## CaCdNb4O12 (C2/m), [010] axis strained uniaxially by -0.5%
r2SCAN results
volume: 13.0 Å³/atom

## LiNbO3 (LN) (R3m)
PBEsol results
volume: 12.3 Å³/atom
experiment: LiNbO3 (R3c): volume 10.55 Å³/atom (diffraction)